Computed values

Boltzmann equation in PET-MAD, on a structure that the potential relaxed and DFT didn't gives orthorhombic AlO$_2$H (Pmn2$_1$, orthorhombic) (temperature: 300) a wave-like tunneling fraction of κ$_L$ at 300 K from the Boltzmann transport equation with a machine learning potential of 1.00 %, a fraction of the scattering of heat-carrying phonons arising from four-phonon (4ph) processes at 300 K in a Boltzmann transport calculation with a machine learning interatomic potential (MLIP) of 4.0 %, a mean free path above which phonons carry half of the heat at 300 K (Boltzmann transport, machine-learned potential) of 20.9 nm, an a-axis lattice thermal conductivity at 300 K (BTE, machine-learned potential) of 34.46 W/m-K, a BTE-calculated LTC along the b axis at 300 K using a machine-learning force field (MLFF) of 19.48 W/m-K and a κ$_L$ along c at 300 K (MLIP-BTE) of 23.69 W/m-K. Experiment gives it a thermal conductivity of 10.9 W/(m K) (polycrystal, 295 K, time-domain thermoreflectance).
RPA@r2SCAN predicts that tetragonal Al$_2$PAs (P4/mmm, tetragonal) has an E$_f$ of -0.35 eV atom⁻¹.
DFT-r2SCAN predicts that orthorhombic MnPd$_2$Au$_5$ (Pbam, orthorhombic) has a size of the Pd NMR quadrupolar coupling C$_Q$ of 37.7 MHz and a maximum palladium nuclear quadrupole resonance (NQR) frequency of 11.3 MHz.
HSE06 + SOC predicts that mobile electrons in orthorhombic C$_8$H$_4$N$_4$O$_2$Pb (C222$_1$, orthorhombic) (remark: The electrons are so heavy that they may hop rather than move in bands, which the calculation assumes) has a S (300 K, doping 1e+18 cm⁻³) of -714 μV/K, a S (300 K, doping 1e+19 cm⁻³) of -515 μV/K, a S (300 K, doping 1e+20 cm⁻³) of -316 μV/K and a S (300 K, doping 1e+21 cm⁻³) of -116 μV/K.
r2SCAN + SOC gives rhombohedral BiInSe$_3$ (R3m, rhombohedral) (remark: The undoped crystal's own electrons and holes change the coefficient by 10 μV/K or more up to 10¹⁸ per cm³ at 600 K and up to 10¹⁹ at 900 K, and the second set's often at heavier doping and lower temperature too. Those values hang on the gap, and on giving electrons and holes the same relaxation time. r2SCAN usually makes a gap too narrow. HSE06 gives these bands a gap of 0.64 eV) a thermopower S (undoped, T = 900 K) of -42 μV/K.
DFT-r2SCAN gives hexagonal Y$_3$Mg$_3$PdCuAg (P$\bar{6}$, hexagonal) an unscreened Drude plasma energy of 3.75 eV, a smallest eigenvalue of the unscreened plasma frequency tensor of 2.95 eV, a lowest plasmon energy ħω_pl of 11.54 eV, a −Re(ε)/Im(ε) at a wavelength of 633 nm of 0.60, a solar absorptance of an opaque sample of 34 % and a VLT (10 nm film) of 31 %.
DFT-HSE06 predicts that Hf2ZrO6 (P21/c) has a high-frequency dielectric constant of 4.35, a frequency of the lowest Γ-point optical mode of 65 cm-1 and a top of the phonon spectrum at Γ with the LO–TO correction applied of 816 cm-1.
DFT-HSE06 predicts that yttrium-site lanthanum (La$_{Y}$) in O$_{0.6}$Y$_{0.4}$ glass (mean over sites) (remark: this method failed its lab check; a learned potential made the glass; the carrier often lies away from the defect) has a (+/0) donor level above the valence band of 0.82 eV, a (+/0) donor level below the conduction band of 4.38 eV, a (0/-) acceptor level above the valence band of 4.74 eV and a (0/-) acceptor level below the conduction band of 0.46 eV.
r2SCAN+rVV10 gives orthorhombic RbCeZnTe$_3$ (Cmcm, orthorhombic) a largest sphere-integrated spin magnetisation of 1.05 μB.
DFT-r2SCAN predicts that the 99Ru Mössbauer spectrum of MnRuBe4 (F-43m) has a chemical isomer shift of Ru relative to ruthenium metal of -0.18 mm/s and an eQV_zz(Ru) of 0.00 mm/s.
DFT-r2SCAN predicts that monoclinic Ti$_2$Pd$_2$Pt$_5$ (C2/m, monoclinic) has a wavelength of the dip in reflectivity of 660 nm and a reflectance at the dip of 58 %.
DFT-r2SCAN gives tetragonal Ag$_2$Au$_2$Sb (P4/mbm, tetragonal) an electron occupation of the 4d subshell per silver atom of 9.9, an Ag 4d-band center vs. E$_F$ (occupied states) of -4.52 eV, an electron occupation of the 5d subshell per gold atom of 9.8, an Au 5d-band center vs. E$_F$ (occupied states) of -4.35 eV, an electron occupation of the 5s subshell per antimony atom of 1.9 and a Sb 5s-band center vs. E$_F$ (occupied states) of -9.24 eV.
MACE-MPA-0 (machine-learned potential) predicts that LaScAl2O6 (P-3m1) (remark: without LO-TO splitting) has a top zone-centre optical mode of 786 cm-1.
r2SCAN+rVV10 shifted to the HSE06 gap gives SrSnSe2 (Cm) a RI (long-wavelength limit) of 3.45, a high-frequency dielectric constant of 11.9, a refractive index at 589 nm of 3.87, a static electronic birefringence of 0.599, a birefringence (λ = 589 nm) of 0.147 and an optical absorption edge at 1 μm⁻¹ (direct transitions only) of 0.75 eV.
DFT-r2SCAN predicts that tetragonal La$_4$YSi$_2$B$_8$ (P4/mbm, tetragonal) has a shear modulus of 87 GPa and an E-modulus of 205 GPa.
r2SCAN+rVV10 predicts that tetragonal lithium aluminum diselenide (I$\bar{4}$2d, tetragonal) has an E$_f$ of -1.25 eV atom⁻¹.
r2SCAN+rVV10 predicts that a (0001)-oriented trigonal Mn$_2$TiS$_6$ surface (P$\bar{3}$m1, trigonal) (S-terminated, with Mn, S and S beneath) has a m$_{loc}$ of the uppermost Mn sites of 3.03 μB.
r2SCAN+rVV10 with HSE06 band edges gives the Ga(001) [Cmce]/SrO(100) [Fm$\bar{3}$m] contact (remark: this method failed a lab check: a barrier's change between two metals on one substrate) an n-type SBH of 1.39 eV and a p-type SBH of 3.38 eV.
PBEsol+DMFT predicts that trigonal MoRuIrO$_6$ (P$\bar{3}$m1, trigonal) (P-3m1 order with 0% unlike pairs) has a largest local d moment surviving at long times in the paramagnet of 1.845 μB and a largest equal-time local magnetic moment of any d shell of 2.179 μB.
DFT-r2SCAN gives hexagonal ZrTi$_3$In$_3$ (P6$_3$/m, hexagonal) a Zr-site V$_{zz}$ of 6.09 ×10²¹ V/m², a Zr quadrupolar asymmetry parameter η$_Q$ of 0.11, a size of the Zr NMR quadrupolar coupling C$_Q$ of 25.9 MHz, a maximum zirconium nuclear quadrupole resonance (NQR) frequency of 7.76 MHz, a Ti-site V$_{zz}$ of 2.58 ×10²¹ V/m² and a Ti quadrupolar asymmetry parameter η$_Q$ of 0.63.
DFT-r2SCAN gives tetragonal Ba$_2$NiPtRu$_2$Ge$_4$ (P$\bar{4}$m2, tetragonal) (2 + 2 superlattice) an atomic volume of 21.3 Å3/atom.
DD-RSH-CAM predicts that N on O's site in Sr2MgWO6 (I4/m) (site 4e at 0 0 0.26) (remark: further charges may be stable) has a (3+/2+) triple donor level above the valence band of 1.44 eV, a (3+/2+) triple donor level below the conduction band of 4.32 eV, a (2+/-) transition level above the valence band of 2.54 eV and a (2+/-) transition level below the conduction band of 3.21 eV.
TASK predicts that B7N5P2 (I-4m2) (remark: doubtful) has a hole conductivity effective mass (directional harmonic mean) of 0.371 m_0.
PET-OMat-S (machine-learned potential) gives tetragonal TiFePd$_2$ (I4/mmm, tetragonal) a G$_H$ of 69.56 GPa, a polycrystalline Young's modulus (Hill) of 175.9 GPa, a c$_{11}$ of 171.2 GPa, a c$_{12}$ of 118.4 GPa, a c$_{13}$ of 81.93 GPa and a c$_{33}$ of 213.0 GPa.
r2SCAN+U gives trigonal Ra$_3$CoTa$_2$O$_9$ (P$\bar{3}$m1, trigonal) an ab-plane hole mass of 4.0 m_0 and a c-axis hole mass m$_h$,c of 16 m_0.
DFT-r2SCAN gives CsCNS (Pbcm) (remark: doubtful) a hole conductivity effective mass (directional harmonic mean) of 2.043 m_0.
DFT-r2SCAN predicts that Al migration by the interstitial mechanism in In2O3 (Ia-3) (bixbyite, charge +3) has a three-dimensional migration energy of 1.59 eV.
DFT-r2SCAN gives rhombohedral K$_2$TlYF$_6$ (R3, rhombohedral) a distance to the convex hull of 62 meV/atom, a cohesive energy of the solid of 4.65 eV atom⁻¹, a D$_{calc}$ of 4.00 g/cm³ and a formation energy E$_f$ calculated with spin–orbit coupling (SOC) of -3.310 eV atom⁻¹.
DFT-r2SCAN gives tetragonal Pd$_2$PtSn (P4/mmm, tetragonal) (remark: metallic, and in good metals electrons carry most of the heat) a Pugh's ratio B/G of 2.80, a speed of longitudinal sound waves of 4.48 km/s, a transverse wave speed c$_T$ of 2.20 km/s, a mean sound velocity v$_m$ of 2.47 km/s, a T$_D$ of 292 K and an amorphous limit of the lattice thermal conductivity of 0.77 W/m-K.
r2SCAN with HSE06 band edges predicts that strontium-site lanthanum (La$_{Sr}$) in orthorhombic Ba$_3$SrO$_4$ (Cmmm, orthorhombic) (in the growth that favours it most) (remark: further charges may be stable) has a ΔH$_f$ (E$_F$ = E$_{VBM}$ + E$_g$/2) of -1.67 eV.
DFT-r2SCAN gives rhombohedral zinc monoxide (R3m, rhombohedral) (remark: without LO-TO splitting) a top zone-centre optical mode of 558 cm-1. In the lab, ZnO (P63mc) shows a highest zone-centre phonon of 551.7 cm⁻¹ (single crystal, 10 K, inelastic neutron scattering).
r2SCAN + SOC gives tetragonal SmAlGe (I4$_1$md, tetragonal) (remark: The undoped crystal's own electrons and holes change the coefficient by 10 μV/K or more up to 10²⁰ per cm³ at 300 K, up to 10²⁰ at 600 K and up to 10²¹ at 900 K, and the second set's often at heavier doping and lower temperature too. Those values, of which some even have their sign reversed, hang on the overlap, and on giving electrons and holes the same relaxation time. r2SCAN can close a real gap. In the DFT code and without spin-orbit coupling, HSE06 gives these bands no gap) a S (undoped, τ ∝ 1/DOS, 300 K) of 7 μV/K, a S (undoped, τ ∝ 1/DOS, 600 K) of 11 μV/K and a S (undoped, τ ∝ 1/DOS, 900 K) of 14 μV/K.